Calculated properties

- hexagonal silver copper antimonide (AgCu2Sb) (space group P-6m2): r²SCAN formation energy 0.19 eV/atom
- rhombohedral LiAgGe2Te3 (space group R3m): r2SCAN with spin-orbit coupling r²SCAN band gap including spin–orbit coupling 0.80 eV
- tetragonal Ti-Ta-Rh-Al compound TiTaRhAl (space group P4mm): LDA+SOC (remark: doubtful: it includes the strain energy of another functional's geometry) formation energy -0.45 eV/atom
- C15 ZrMo2 (space group Fd-3m), (001) biaxial strain, ε = +2.4%: PET-OMat-S (machine-learned potential) volume per atom 18.7 A^3/atom [expt.: unstrained ZrMo2 (Fd-3m): volume 18.36 Å³/atom (diffraction)]
- rhombohedral ZrSiC2 (space group R3m): PBEsol volume per atom 13.1 A^3/atom
- fluorite-type BaF2, at 8 GPa: PBEsol minimum optical phonon frequency ω_min at the Γ point (imaginary modes negative) 235.0 1/cm, lattice thermal conductivity at 300 K, averaged over x, y and z 21.40 W m⁻¹ K⁻¹, mean phonon thermal conductivity κ_ph at 300 K, excluding phonon-isotope scattering 21.56 W m⁻¹ K⁻¹ [expt.: BaF2 (Fm-3m) at ambient pressure: thermal conductivity 0.109 W/(cm K) (single crystal, 305 K)]
- rhombohedral Pb3Se2Br2 (space group R-3m): optB86b-vdW formation energy -0.70 eV/atom
- Na2HI (space group P4/mmm): PET-OMAD-S (machine-learned potential) (remark: doubtful: the cell and its end members may not have kept one structure) mixing energy relative to NaI and NaH in the Fm-3m structure 177.5 meV/atom
- RbTlF4 (space group P4/mmm): HSE06 volume per atom 21.6 A^3/atom
- zincblende ZnTe, (001) biaxial strain, ε = +0.5%: PBEsol bulk elastic modulus 51 GPa [expt.: unstrained ZnTe (F-43m): bulk modulus 51 GPa]
- rhombohedral GeBiSbSe4 (space group R3m): LDA bulk elastic modulus 48 GPa
- monoclinic NaBO2 (space group P21/c): a learned potential, harmonic, on a structure that the potential relaxed and DFT didn't lowest Γ-point optical phonon frequency from a machine-learned potential (negative if imaginary) 71 1/cm, highest Γ-point phonon frequency without LO-TO splitting (machine-learning potential) 1533 1/cm, lowest phonon frequency at cell-doubling wavevectors from a machine-learning potential (negative if imaginary) 37 1/cm, wavenumber of the largest imaginary mode from a machine-learned force field (written as negative, 0 if absent) 0 1/cm, phonon ω_max (MLIP) 1635 1/cm, ⟨ω_ph⟩ (ML potential) 534 1/cm
- Y3RhTe4 (space group Cc): r2SCAN+rVV10 mass density 6.92 g cm⁻³, energy above the lowest-energy combination of other phases 40 meV/atom, atomisation energy per atom 5.09 eV/atom
- CsCuTe4 (space group P212121): HSE06 theoretical energy band gap 0.97 eV
- cubic Ta-Ag compound TaAg3 (space group Pm-3m): PET-OMAD-S (machine-learned potential) (remark: without LO-TO splitting) top zone-centre optical mode 167 1/cm
- monoclinic Rh3Te3BrCl2 (space group C2/m): r2SCAN+rVV10 formation energy -0.65 eV/atom
- hexagonal zirconium titanium tantalum boride (ZrTiTaB6) (space group P-6m2): r²SCAN mass density 7.63 g cm⁻³, energy above the lowest-energy combination of other phases 18 meV/atom, atomisation energy per atom 7.12 eV/atom, N(E_F) 0.21 per eV per atom
- cubic calcium platinum silicide (CaPtSi) (space group P213): r²SCAN mass density 6.85 g cm⁻³, energy above the lowest-energy combination of other phases -34 meV/atom, atomisation energy per atom 5.22 eV/atom, N(E_F) 0.18 per eV per atom
- rhombohedral indium niobium sulfide (InNbS2) (space group R-3m): r²SCAN formation energy -0.93 eV/atom
- orthorhombic SeO2 (space group Ama2): the Bethe-Salpeter equation (on r2SCAN's bands) lowest singlet exciton binding energy from the Bethe–Salpeter equation 1.146 eV, energy offset ΔE of the lowest optically bright exciton from the lowest singlet state 0.000 meV, total oscillator strength of the lowest bright exciton 3.60 per nm³, E(S_1) − E(T_1) 448.6 meV
- orthorhombic Nd-Mg-Sn compound NdMgSn (space group Pnma): r²SCAN mass density 5.88 g cm⁻³, energy above the lowest-energy combination of other phases 26 meV/atom, N(E_F) 0.45 per eV per atom
- triclinic scandium tin niobium oxide (ScSn4Nb3O13) (space group P1): r²SCAN volume per atom 14.5 A^3/atom
- tetragonal sodium thallium gallium telluride (Na2TlGaTe4) (space group I-42m): r2SCAN+rVV10 net magnetic moment μ 0.00 Bohr magnetons per atom
- tetragonal lithium barium calcium hydride (Li2BaCaH6) (space group P4/mmm): r2SCAN+rVV10 mass density 2.98 g cm⁻³, atomisation energy per atom 2.77 eV/atom
- orthorhombic W-Mo compound W4Mo3 (space group Fmmm), (001) biaxial strain, ε = -0.5%: LAK theoretical energy band gap 0.00 eV
- tetragonal GaAsO4 (space group P-421m): r2SCAN+rVV10 formation energy -1.69 eV/atom [expt.: GaAsO4 (P3121): formation enthalpy -240.6 kcal/mol (298 K)]
- TiFeAs (space group Pnma): r²SCAN net magnetic moment μ 0.00 Bohr magnetons per atom
- orthorhombic manganese chromium oxide (MnCrO4) (space group Cmmm): r²SCAN formation energy -2.08 eV/atom
- orthorhombic Ba3GeCl2 (space group Fddd), non-spin-polarized: HSEsol theoretical lowest direct bandgap 0.41 eV, mass density 4.28 g cm⁻³
- MoP (space group P-6m2): PBE electronic DOS in a window of about ±0.2 eV centered on the Fermi energy 0.404 states/eV per atom, mean Fermi velocity ⟨v_F⟩ 6.031 10⁵ m/s, orientationally averaged unscreened plasma frequency 5.389 eV, basal-plane Drude plasma energy ħω_p 5.095 eV, c-axis Drude plasma frequency 5.934 eV, mean ρ_0 × λ over crystal directions 11.26 10⁻¹⁶ Ω m²
- zincblende BeSe: PBEsol theoretical E_g^dir 4.264 eV [expt.: smallest direct gap 5.5 eV (zincblende, direct gap at zone centre)]
- monoclinic tin tungsten oxide (SnWO4) (space group C2/c): r2SCAN with independent particles and HSE06's gap, at long wavelengths IPA birefringence Δn(0) in the static limit 0.163, static refractive index in the independent-particle approximation 2.25